Calculated properties

DFT-PBEsol gives the Ca-Mg-Y compound CaMgY2 (P4/mmm) a volume of 31.0 Å³ per atom.
DFT (LDA) gives NiTi martensite a volume of 12.8 Å³ per atom. As measured, it has a volume of 13.68 Å³/atom (diffraction).
r²SCAN+U gives BaYCuCoO5 (P4mm) a volume of 12.7 Å³ per atom.
MACE-MPA-0 (machine-learned potential) gives strontium yttrium oxide (Sr2Y2O5) (C2/m) a volume of 16.5 Å³ per atom.